[r²SCAN+U and HSE06] Fe2P2O7 (P2_1/c, #14): εs = 9.5
[PBEsol] TaCrNb2C4 (C2/m, #12): mean density of states in a window of roughly ±0.2 eV centred on EF = 0.351 states/eV per atom, spin polarization around the Fermi energy = -11.38 %, largest atomic spin magnetic moment = 1.660 Bohr magnetons
[SevenNet-l3i5 (machine-learned potential)] ilmenite-type NaNbO3, biaxial ε∥ = -1%, (0001) plane: average volume per atom = 13.3 Å³/atom [observed: unstrained NaNbO3 (R-3): volume 12.83 Å³/atom (diffraction)]
[r2SCAN] Ca2Ag2In (Immm, #71): electric field gradient (EFG) Vzz at indium nuclei = 2.90 ×10²¹ V/m², In quadrupolar asymmetry parameter ηQ = 0.49, In NQCC (absolute value) = 54.2 MHz, highest nuclear quadrupole resonance frequency of indium = 8.85 MHz
[HSE06] LaRhP (I4_1md, #109), -1.6% axial strain in the [110] direction: frequency of the lowest Γ-point optical mode (negative values denote imaginary frequencies) = 86.58 1/cm
[r²SCAN + SOC] Ca2CuZn2P3 (P6_3/mmc, #194), conduction electrons (remark: The undoped crystal's own electrons and holes change the coefficient by 10 μV/K or more up to 10¹⁹ per cm³ at 600 K and up to 10²⁰ at 900 K, and the second set's often at heavier doping and lower temperature too. Those values, of which some even have their sign reversed, hang on the gap, and on giving electrons and holes the same relaxation time. r2SCAN usually makes a gap too narrow. HSE06 gives these bands a gap of 0.88 eV): Seebeck coefficient S at T = 600 K and doping concentration 1e+18 cm⁻³ = -120 μV/K, Seebeck coefficient S at T = 600 K and doping concentration 1e+19 cm⁻³ = -445 μV/K, Seebeck coefficient S at T = 600 K and doping concentration 1e+20 cm⁻³ = -286 μV/K, Seebeck coefficient S at T = 600 K and doping concentration 1e+21 cm⁻³ = -118 μV/K
[r²SCAN+rVV10] In2(O2)F6 (Fmmm): electric field gradient (EFG) Vzz at indium nuclei = -7.38 ×10²¹ V/m², In quadrupolar asymmetry parameter ηQ = 0.82, In NQCC (absolute value) = 138 MHz, highest nuclear quadrupole resonance frequency of indium = 21.6 MHz, electric field gradient (EFG) Vzz at oxygen nuclei = 14.5 ×10²¹ V/m², O quadrupolar asymmetry parameter ηQ = 0.03
[r2SCAN] VRh3Zn2 (P4/mmm, #123): Zn NQCC (absolute value) = 0.456 MHz, highest nuclear quadrupole resonance frequency of zinc = 0.135 MHz
[r2SCAN] LaPd2Si2 (I4/mmm, #139): plasma frequency along the a axis = 4.6 eV, Drude plasma energy ħω_p in the c direction = 6.3 eV
[r²SCAN, intrinsic part, bands filled at 300 K] TaBSe (Cmcm, #63): r2SCAN SHC = -177 ħ/e S/cm, r2SCAN spin Hall conductivity with spin polarization parallel to the spin current = 149 ħ/e S/cm
[r2SCAN] SmCoGa4 (Cmcm): 5d-projected local density of states at the Fermi level per eV per samarium atom = 0.35, 3d-projected local density of states at the Fermi level per eV per cobalt atom = 0.63, 4s-projected local density of states at the Fermi level per eV per gallium atom = 0.043, 4p-projected local density of states at the Fermi level per eV per gallium atom = 0.18
[r2SCAN] Au8Sn3 (C2/m, #12): average net Bader charge per Au atom = -0.32 e, average net Bader charge per Sn atom = 0.86 e